{"compound": "monoclinic V₂AgS₄", "space_group": "C2/m", "system": "double counting: fixed, kelvin: 600", "method": "PBEsol+DMFT at 600 K with a fixed double counting, paramagnetic", "calculated paramagnetic-phase band gap from dynamical mean-field theory [eV]": 0.0, "DMFT mass renormalization": 2.2, "Sommerfeld coefficient γ per formula unit from DMFT [mJ/(mol K²)]": 36.7, "largest long-lived local moment of the paramagnet along a single axis from dynamical mean-field theory [μB]": 1.0, "maximum root-mean-square z component of the instantaneous local moment in DMFT [μB]": 2.00}
{"compound": "triclinic PdNbP₈", "space_group": "P1̄", "method": "r2SCAN", "mass density [g/cc]": 4.27, "formation energy ΔEcp relative to the most competing phases [meV/atom]": 104, "cohesive energy of the solid [eV per atom]": 4.04, "DOS at EF [per eV per atom]": 0.35}
{"compound": "Al2PSb", "space_group": "P3m1", "method": "HSE06", "calculated bandgap energy [eV]": 0.8}
{"compound": "tetragonal Cu₂KSe₂", "space_group": "I4/mmm", "method": "PET-OMAD-S (machine-learned potential)", "remark": "without LO-TO splitting", "highest Γ-point phonon frequency [1/cm]": 199}
{"compound": "Ni9H", "space_group": "P-3m1", "method": "PBEsol+Gutzwiller", "quasiparticle mass renormalisation m*/m_DFT within the Gutzwiller approximation (GA)": 1.37, "Gutzwiller linear specific-heat coefficient γ per f.u. [mJ/(mol K²)]": 60.3, "single-axis root-mean-square local moment of the most magnetic atom in the Gutzwiller approximation [μB]": 1.59}
{"compound": "trigonal Na₄Rb₂O₃", "space_group": "P3̄m1", "method": "r2SCAN+rVV10", "bulk modulus B [GPa]": 22}
{"compound": "monoclinic NbMg₂LuN₄", "space_group": "C2/c", "method": "r2SCAN", "mass density [g/cc]": 6.86, "formation energy ΔEcp relative to the most competing phases [meV/atom]": 58, "cohesive energy of the solid [eV per atom]": 5.56}
{"compound": "Cd5Si5Sb2As8", "space_group": "I-4", "method": "r2SCAN", "average electron effective mass [mₑ]": 0.08}
{"compound": "Hg3PCl3", "space_group": "P-3m1", "method": "r2SCAN, of the electrons alone, at long wavelengths", "refractive index": 2.311, "optical anisotropy Δn": 0.097}
{"compound": "tetragonal AuAg", "space_group": "P4/mmm", "method": "WC", "remark": "doubtful: it includes the strain energy of another functional's geometry", "ΔE_mix vs. Fm3̄m Au and Fm3̄m Ag [meV/atom]": -63.11}
{"compound": "mitrofanovite Pt₃Te₄", "method": "r2SCAN", "transport spin polarisation Pt (negative for minority spin) [%]": 0.0, "smallest principal value of the plasma frequency tensor [eV]": 3.35, "largest principal plasma frequency [eV]": 5.30, "resistivity–mean free path product [10⁻¹⁶ Ω m²]": 18.5, "ρλ along the best axis [10⁻¹⁶ Ω m²]": 14.9, "ρλ along the worst axis [10⁻¹⁶ Ω m²]": 36.4}
{"compound": "HfReSi", "space_group": "P-62m", "method": "r2SCAN", "net spin moment [Bohr magnetons per atom]": 0.0}
{"compound": "trigonal Sn₂Cs₃Br₉", "space_group": "P3m1", "method": "r2SCAN", "mass density [g/cc]": 4.24, "formation energy ΔEcp relative to the most competing phases [meV/atom]": 6, "cohesive energy of the solid [eV per atom]": 2.88}
{"compound": "hexagonal PbPdCa", "space_group": "P6̄2m", "method": "r2SCAN", "net spin moment [Bohr magnetons per atom]": 0.0}
{"compound": "Mg2NbN3", "space_group": "C2/m", "method": "PBE", "mass density [g/cc]": 4.80, "formation energy ΔEcp relative to the most competing phases [meV/atom]": 28, "cohesive energy of the solid [eV per atom]": 5.30}
{"compound": "cubic strontium titanium trioxide", "system": "(001)-plane biaxial strain: +2.4%, cell clamped out of plane", "method": "PBE", "lowest ω_opt(Γ) (< 0 if imaginary) [1/cm]": -240.4, "relative permittivity εr (electronic contribution, averaged over directions)": 6.451, "experiment": "unstrained SrTiO3 (cubic perovskite, Pm-3m): electronic permittivity = 5.1 (single crystal, ellipsometry)"}
{"compound": "SrIrSn3", "space_group": "I4mm", "method": "PBE", "atomic volume [Å^3/atom]": 26}
{"compound": "monoclinic ordered Ge₀.₆Si₀.₄Te", "space_group": "Cm", "method": "r2SCAN", "calculated direct gap Eg^dir [eV]": 0.58}
{"compound": "hexagonal AuCaAs", "space_group": "P6₃/mmc", "method": "r2SCAN", "calculated bandgap energy [eV]": 0.0}
{"compound": "cubic URaN₃", "space_group": "Pm3̄m", "method": "PBE", "atomic volume [Å^3/atom]": 17}
{"compound": "monoclinic lanthanum zinc titanate", "space_group": "P2₁/c", "system": "temperature: 300, grain: 20", "method": "Boltzmann equation in r2SCAN", "BTE-calculated mean phonon thermal conductivity κph at 300 K using the r²SCAN functional [W/m-K]": 3.25, "smallest principal value of the lattice thermal conductivity tensor at 300 K from the Boltzmann transport equation with r²SCAN [W/m-K]": 2.66, "lattice thermal conductivity anisotropy ratio κ_max/κ_min at 300 K (BTE, r2SCAN)": 1.40, "mean relative spectral width of the phonon modes at 300 K from Boltzmann transport theory at the r²SCAN level [%]": 3.9, "coherence fraction κC/(κP + κC) at 300 K from r2SCAN BTE calculations [%]": 16, "lattice contribution to the thermal conductivity κ_lat (300 K, 20 nm grains, r2SCAN) [W/m-K]": 1.7}
{"compound": "orthorhombic ZnPtSc", "space_group": "Cmcm", "method": "r2SCAN", "mass density [g/cc]": 9.88, "cohesive energy of the solid [eV per atom]": 4.74, "DOS at EF [per eV per atom]": 0.44}
{"compound": "full-Heusler Ga₂IrLi(111) surface", "system": "a different cut", "method": "PBE", "specific surface energy [J/m²]": 0.8}
{"compound": "ScZrMoAl3", "space_group": "R-3m", "method": "isotropic Eliashberg theory in PBEsol", "Tc (isotropic Migdal–Eliashberg) [K]": 0.1}
{"compound": "monoclinic ScTmTeS₂", "space_group": "C2/m", "method": "HSE06", "remark": "4f levels left out", "calculated direct gap Eg^dir [eV]": 2.40}
{"compound": "monoclinic SrBaCs₂I₆", "space_group": "P2₁/c", "method": "HSE06", "calculated direct gap Eg^dir [eV]": 5.10}
{"compound": "BaCrO3", "space_group": "P63/mmc", "method": "r2SCAN+U", "mass density [g/cc]": 5.75, "DOS at EF [per eV per atom]": 0.37}
{"compound": "cubic MgBNi₃", "space_group": "Pm3̄m", "method": "PBEsol", "E_form [eV per atom]": -0.3}
{"compound": "AlB2N2P", "space_group": "I-4m2", "system": "+1.2% biaxial strain in the (001) plane", "method": "PBE", "average electron effective mass [mₑ]": 0.37}
{"compound": "rhombohedral ZnK₂Cs₂P₂", "space_group": "R3̄m", "method": "r2SCAN+rVV10", "E_form [eV per atom]": -0.5}
{"compound": "β-GaS", "space_group": "P63/mmc", "system": "sheet, 4 layers", "method": "LDA", "surface ionisation energy [eV]": 5.7, "experiment": "GaS (P63/mmc): surface ionisation energy = 6.5 eV (ultraviolet photoemission in ultrahigh vacuum)"}
{"compound": "Al5PAs4", "space_group": "I-4m2", "system": "Pb substituting for Al (site 3 of 3), 1 in 25", "method": "PBE", "remark": "doubtful: the moment doesn't fit the electron count, so bands are partly filled on this k-mesh", "total spin moment per cell [μB]": 0.796, "maximum site-projected spin moment [μB]": 0.080}